ScRb2SbSe4 (space group #10)
functional: vdW-DF-cx
heat of formation: -1.28 eV/atom

NbTi5 (space group #191)
functional: HSE06
remark: doubtful: it includes the strain energy of another functional's geometry
heat of formation: 0.05 eV/atom

hexagonal TiBaO3
functional: r2SCAN
heat of formation: -3.40 eV/atom
lab value: TiBaO3 (P4mm): formation enthalpy -1659.8 kJ/mol (298 K)

GaNi2Mn (space group #123)
functional: SevenNet-0 (machine-learned potential)
remark: doubtful: it relaxed to a cell whose proportions differ from the given one's by over 8%
heat of formation: -0.25 eV/atom
lab value: GaNi2Mn (Fm-3m): formation enthalpy -119.2 kJ/mol, or -0.3089 eV/atom (298 K, direct reaction calorimetry)